1. Cd3ZnS4 [R3m]: BLYP calculated smallest direct gap 1.159 eV
2. Sn2PtSe6 [P-3m1]: HISS calculated smallest direct gap 1.872 eV
3. Mg2BrI3 [Pm], two-dimensional (2D) nanosheet, 2-layer stack: HSEsol calculated smallest direct gap 4.545 eV, harmonic average of the effective mass of holes over crystal directions 0.485 m₀
4. lanthanum manganese oxide (LaMnO3) [C2/m]: r²SCAN (remark: not the ground state) calculated smallest direct gap 0.924 eV
5. CAsF5N2OSe2 [P2_1/c], cell parameters taken from CAsF5N2OS2: HSE06+D3 calculated smallest direct gap 3.284 eV
6. MgHg4STe4 [Imm2], uniaxial [001] strain of -3%, laterally clamped: HISS calculated smallest direct gap 0.740 eV, strain energy E_s 5.344 meV/atom, stress along the uniaxial loading direction (positive for tension) -1.785 GPa
7. CsCl-type CsAu [Pm-3m]: SCAN calculated smallest direct gap 2.086 eV
8. LuMgNO [P4/mmm], under biaxial strain of +2% in the (110) plane: rSCAN calculated smallest direct gap 1.313 eV
9. CuO [I41/a], on the lattice of AgO: HSE06 calculated smallest direct gap 0.709 eV
10. As2SSe2 [R-3m], under biaxial strain of -3% in the (0001) plane: HSE06+D3(BJ) calculated smallest direct gap 0.863 eV, strain energy E_s 19.79 meV/atom, ⟨σ_∥⟩ (tension positive) -5.274 GPa
11. Hg3Zn2Te5 [I-4m2], -1.2% uniaxial strain along [001]: B3PW91 (remark: doubtful: the k-mesh, or the interpolation on it, may be too coarse) calculated smallest direct gap 0.881 eV
12. zinc tin trioxide (ZnSnO3) [R-3c]: PBE0 calculated smallest direct gap 3.847 eV [expt.: ZnSnO3 (R-3): band gap = 3.7 eV (powder, optical absorption)]
13. lead(II) selenide (PbSe) [P6_3mc]: HSE06 calculated smallest direct gap 0.379 eV [expt.: PbSe (rocksalt, Fm-3m): smallest direct gap = 0.29 eV (300 K)]
14. (010)-oriented Cd4HgSeTe4 surface [Cm], 9.1 Å thick film: HISS calculated smallest direct gap 2.250 eV
15. Cs2SrZnBr6 [Fm-3m]: evGW0@r2SCAN calculated smallest direct gap 5.720 eV
16. CsPdO6Br [P312]: r²SCAN calculated smallest direct gap 1.907 eV
17. Pb2ScBiO6 [Fm-3m]: HSE06 calculated smallest direct gap 3.580 eV
18. LiBSe2 [I-42d], uniaxial strain ε = -1.5% along [001]: DD-r2SCANH calculated smallest direct gap 3.231 eV, median energy of optical transitions 7.324 eV
19. Pb2SeTe [P4/nmm]: SOGGA calculated smallest direct gap 0.211 eV [expt.: PbSe0.5Te0.5 (alloy, Fm-3m): band gap = 0.3 eV (300 K, optical gap)]
20. C5H10N2O7P2 [P-1]: r2SCAN0 calculated smallest direct gap 7.261 eV
21. AgHg2GaSe2S2 [P1], cell parameters taken from AgHg2InSe2S2: B1WC calculated smallest direct gap 0.711 eV
22. Bi2As2STe5 [R3m]: r2SCAN+rVV10 calculated smallest direct gap 0.559 eV
23. Ti2I5Br [Amm2], under biaxial strain of +1% in the (001) plane: HSE06+D3 calculated smallest direct gap 1.552 eV, strain energy E_s 0.481 meV/atom, ⟨σ_∥⟩ (tension positive) 0.337 GPa
24. 75R-SiC [R3m]: HSE06 calculated smallest direct gap 4.095 eV [expt.: SiC (3C, F-43m): smallest direct gap = 6.0 eV (298 K)]
25. Cd2ZnS3 [P3m1]: r²SCAN calculated smallest direct gap 1.694 eV
26. LaBiGeN2O2 [P3m1], cell parameters taken from LaLuGeN2O2: PBEsol+SOC calculated smallest direct gap 1.493 eV
27. LiSrP [P-6m2]: PBE0 calculated smallest direct gap 2.421 eV
28. MgHfIrTl [F-43m], cell parameters taken from MgHfIrAl: DD-r2SCANH calculated smallest direct gap 1.766 eV
29. In4Al2PAs5 [P3m1]: PBEsol calculated smallest direct gap 0.307 eV
30. zinc metasilicate (ZnSiO3) [Pnc2], (010) face, 7.2 Å thick film: optB88-vdW calculated smallest direct gap 2.906 eV
31. In3BP4 [Amm2]: SG4 (remark: doubtful: the gap is so narrow that the bands may be crossed or inverted) calculated smallest direct gap 0.063 eV
32. CaSc2ZrO6 [R3], +2.4% shear strain between [11-20] and [0001]: HSE06 calculated smallest direct gap 6.187 eV